DFT results

* NaZnSb (space group P63mc), temperature: 300: PET-OMAD, anharmonic (SCPH), at 300 K (on a structure that the potential relaxed and DFT didn't) equilibrium volume at 300 K (SCPH, MLIP) 22.66 A^3/atom, S_vib (300 K, SCPH, MLIP) 117.6 J/(mol K) [measured: NaZnSb (P4/nmm): volume = 24.61 Å³/atom (diffraction)]
* Cs2RbKO4 (space group P-6m2), temperature: 300: PET-OMAD, anharmonic (SCPH), at 300 K (on a structure that the potential relaxed and DFT didn't) equilibrium volume at 300 K (SCPH, MLIP) 22.47 A^3/atom, S_vib (300 K, SCPH, MLIP) 303.2 J/(mol K)
* LiGaGeO4 (space group I-4), temperature: 300: PET-MAD, anharmonic (SCPH), at 300 K, on a structure that the potential relaxed and DFT didn't equilibrium volume at 300 K (SCPH, MLIP) 12.73 A^3/atom, S_vib (300 K, SCPH, MLIP) 121.8 J/(mol K) [measured: LiGaGeO4 (R-3): volume = 12.41 Å³/atom (diffraction)]
* TlSbTe2 (space group R-3m), temperature: 300: PET-OMat, anharmonic (SCPH), at 300 K, on a structure that the potential relaxed and DFT didn't equilibrium volume at 300 K (SCPH, MLIP) 35.84 A^3/atom, S_vib (300 K, SCPH, MLIP) 222.8 J/(mol K) [measured: volume = 32.93 Å³/atom (diffraction)]
* LaRhSeO6 (space group P312), temperature: 300: PET-OMat, anharmonic (SCPH), at 300 K, on a structure that the potential relaxed and DFT didn't equilibrium volume at 300 K (SCPH, MLIP) 13.31 A^3/atom, S_vib (300 K, SCPH, MLIP) 178.2 J/(mol K)
* Al2SnSb2 (space group Pnma), temperature: 300: PET-MAD, anharmonic (SCPH), at 300 K, on a structure that the potential relaxed and DFT didn't equilibrium volume at 300 K (SCPH, MLIP) 30.79 A^3/atom, S_vib (300 K, SCPH, MLIP) 175.0 J/(mol K)
* EuYTiO5 (space group P21/m), temperature: 300: PET-OMat, anharmonic (SCPH), at 300 K, on a structure that the potential relaxed and DFT didn't equilibrium volume at 300 K (SCPH, MLIP) 14.18 A^3/atom, S_vib (300 K, SCPH, MLIP) 168.8 J/(mol K)
* TlInCl2 (space group Fm-3m), temperature: 300: PET-OMAD, anharmonic (SCPH), at 300 K (on a structure that the potential relaxed and DFT didn't) equilibrium volume at 300 K (SCPH, MLIP) 27.79 A^3/atom, S_vib (300 K, SCPH, MLIP) 220.4 J/(mol K)
* KZnSb (space group P4/nmm), temperature: 300: PET-OMat, anharmonic (SCPH), at 300 K, on a structure that the potential relaxed and DFT didn't equilibrium volume at 300 K (SCPH, MLIP) 30.69 A^3/atom, S_vib (300 K, SCPH, MLIP) 136.8 J/(mol K) [measured: KZnSb (P63/mmc): volume = 31.24 Å³/atom (diffraction)]
* NaSnSb (space group P63mc), temperature: 300: PET-OMAD, anharmonic (SCPH), at 300 K (on a structure that the potential relaxed and DFT didn't) equilibrium volume at 300 K (SCPH, MLIP) 31.64 A^3/atom, S_vib (300 K, SCPH, MLIP) 137.7 J/(mol K)
* NaAg2SbCl6 (space group R-3), temperature: 300: PET-OMAD, anharmonic (SCPH), at 300 K (on a structure that the potential relaxed and DFT didn't) equilibrium volume at 300 K (SCPH, MLIP) 26.58 A^3/atom, S_vib (300 K, SCPH, MLIP) 444 J/(mol K)
* NaBeN (space group Pnma), temperature: 300: PET-MAD, anharmonic (SCPH), at 300 K, on a structure that the potential relaxed and DFT didn't equilibrium volume at 300 K (SCPH, MLIP) 12.00 A^3/atom, S_vib (300 K, SCPH, MLIP) 49.2 J/(mol K)
* Li2TlPb (space group Fm-3m), temperature: 300: PET-OMAD, anharmonic (SCPH), at 300 K, on a structure that the potential relaxed and DFT didn't equilibrium volume at 300 K (SCPH, MLIP) 21.51 A^3/atom, S_vib (300 K, SCPH, MLIP) 170.8 J/(mol K)
* Cs2GeF6 (space group Fm-3m), temperature: 300: PET-MAD, anharmonic (SCPH), at 300 K, on a structure that the potential relaxed and DFT didn't equilibrium volume at 300 K (SCPH, MLIP) 20.90 A^3/atom, S_vib (300 K, SCPH, MLIP) 279.9 J/(mol K) [measured: volume = 20.18 Å³/atom (diffraction)]
* SrSn4Te5 (space group I4/mmm), temperature: 300: PET-OMAD, anharmonic (SCPH), at 300 K (on a structure that the potential relaxed and DFT didn't) equilibrium volume at 300 K (SCPH, MLIP) 32.80 A^3/atom, S_vib (300 K, SCPH, MLIP) 512 J/(mol K)
* LiSiBO4 (space group I-4), temperature: 300: PET-MAD, anharmonic (SCPH), at 300 K, on a structure that the potential relaxed and DFT didn't equilibrium volume at 300 K (SCPH, MLIP) 9.59 A^3/atom, S_vib (300 K, SCPH, MLIP) 76.3 J/(mol K) [measured: volume = 9.29 Å³/atom (diffraction)]
* RbNbCl6 (space group R-3), temperature: 300: PET-OMAD, anharmonic (SCPH), at 300 K (on a structure that the potential relaxed and DFT didn't) equilibrium volume at 300 K (SCPH, MLIP) 30.26 A^3/atom, S_vib (300 K, SCPH, MLIP) 335.2 J/(mol K)
* CsRbNa2O4 (space group P-3m1), temperature: 300: PET-OMAD, anharmonic (SCPH), at 300 K (on a structure that the potential relaxed and DFT didn't) equilibrium volume at 300 K (SCPH, MLIP) 17.83 A^3/atom, S_vib (300 K, SCPH, MLIP) 252.0 J/(mol K)
* Fr2IBr5 (space group R-3m), temperature: 300: PET-MAD, anharmonic (SCPH), at 300 K, on a structure that the potential relaxed and DFT didn't equilibrium volume at 300 K (SCPH, MLIP) 40.04 A^3/atom, S_vib (300 K, SCPH, MLIP) 436.8 J/(mol K)
* Ba3PBr3 (space group Pm-3m), temperature: 300: PET-OMAD, anharmonic (SCPH), at 300 K (on a structure that the potential relaxed and DFT didn't) equilibrium volume at 300 K (SCPH, MLIP) 39.33 A^3/atom, S_vib (300 K, SCPH, MLIP) 344.4 J/(mol K)
* ThOTe (space group P4/nmm), temperature: 300: PET-MAD, anharmonic (SCPH), at 300 K, on a structure that the potential relaxed and DFT didn't equilibrium volume at 300 K (SCPH, MLIP) 23.27 A^3/atom, S_vib (300 K, SCPH, MLIP) 103.5 J/(mol K) [measured: volume = 21.27 Å³/atom (100 K, diffraction)]
* CaHf(BO3)2 (space group R-3), temperature: 300: PET-OMAD, anharmonic (SCPH), at 300 K (on a structure that the potential relaxed and DFT didn't) equilibrium volume at 300 K (SCPH, MLIP) 11.21 A^3/atom, S_vib (300 K, SCPH, MLIP) 164 J/(mol K)